DFT results

| Compound | experiment | Functional | Computed bandgap energy [eV] |
|---|---|---|---|
| gamma-bismuth triborate | BiB3O6 (C2): band gap = 4.55 eV (single crystal) | HSE | 4.94 |